Values from experiment

Task: give the experimental result for IrTe2 (P-3m1, Z = 1, single crystal, 300 K, single-crystal X-ray diffraction).
Answer: unit cell volume 72.68 Å³, or 24.23 Å³ per atom